First-principles data

| Formula | Symmetry | System | Theory | Remark | Calculated band gap [eV] | measured |
|---|---|---|---|---|---|---|
| hexagonal Sc3IrZn3Ge2 | P-62m | - | r2SCAN meta-GGA | - | 0.00 | - |
| cubic NaBaTiBiO6 | F-43m | +1% biaxial strain in the (001) plane, other dimensions held | BLYP | - | 0.63 | - |
| PtPdSi4 | R-3m | - | HSE03 | - | 0.00 | - |
| cubic ordered ZnTe0.25Se0.75 | P-43m | - | r2SCAN+D3(BJ)-ATM | - | 1.62 | - |
| orthorhombic perovskite GdRhO3 | - | - | r2SCAN meta-GGA | - | 1.09 | - |
| Pb5MnS6 | C2/m | - | HSE06 hybrid DFT | - | 1.40 | - |
| Sc2InS | R-3m | - | r2SCAN meta-GGA | - | 0.00 | - |
| zircon-type DyVO4 | - | - | HSE06 hybrid DFT | 4f levels left out | 4.49 | optical gap = 3.72 eV (roughly, at an unstated temperature, by diffuse reflectance, on a polycrystal) |
| K2NaLaF6 | I4/m | -0.75% biaxial strain in the (001) plane | M05 | - | 9.16 | - |
| C9H12N2O5 | P21 | - | HSE06 hybrid DFT | - | 5.34 | - |
| TiGeRuO6 | P21 | - | r2SCAN meta-GGA | - | 0.83 | - |
| monoclinic CoTeI | C2/m | nanosheet, 1 layer | HSE06 hybrid DFT | - | 1.48 | - |
| tetragonal Zr4AuGe | P4/mcc | - | r2SCAN meta-GGA | - | 0.00 | - |
| monoclinic Ga2Al3O8(1 0 0) | C2/m | 4.5 Å film | HISS | - | 0.00 | - |
| monoclinic NbPtAg3Pd | Pm | Pm order | LAK | - | 0.00 | - |
| orthorhombic MoPt2 | Immm | at 12 GPa | HSE12s | - | 0.00 | - |
| rutile VO2 | P42/mnm | - | LDA+U | - | 0.00 | VO2 (P21/c): band gap = 0.6 eV (298 K) |
| hexagonal PbHSeBr | P63mc | - | DFT (PBEsol) | - | 2.18 | - |
| Na3AgBr3I | Cm | - | HSE06 hybrid DFT | - | 4.08 | - |
| trigonal GdHICl | P-3m1 | - | HSE06 hybrid DFT | - | 4.29 | - |
| orthorhombic CaNi6Zn6 | Immm | - | r2SCAN meta-GGA | - | 0.00 | - |
| orthorhombic LaAu2ZnAl | F222 | - | HSE06 hybrid DFT | - | 0.00 | - |
| Ag5IO6 | R-3c | - | r2SCAN0 | - | 2.14 | band gap = 1.4 eV (optical) |
| cubic NiRh5S8 | F-43m | - | r2SCAN meta-GGA | - | 0.00 | - |
| rhombohedral Zr2AgGa3 | R-3m | - | LDA+SOC | - | 0.00 | - |
| orthorhombic K2SnTe3 | Cmce | - | an optimally tuned hybrid with spin-orbit coupling | - | 1.99 | - |
| BaHfSi3O9 | P-6c2 | - | HSE06 hybrid DFT | - | 6.48 | - |
| monoclinic RbMgVCl6 | C2 | - | HSE06 hybrid DFT | - | 3.01 | - |
| 2H-CuAlO2 | P63/mmc | - | HSE06 hybrid DFT | - | 3.48 | - |
| h-TmMnO3 | - | - | HSE06 hybrid DFT | 4f levels left out | 2.66 | - |
| tetragonal NbF4 | I4/mmm | - | r2SCAN meta-GGA | - | 0.00 | - |
| trigonal LiGaSbH | P3m1 | - | TASK | - | 1.67 | - |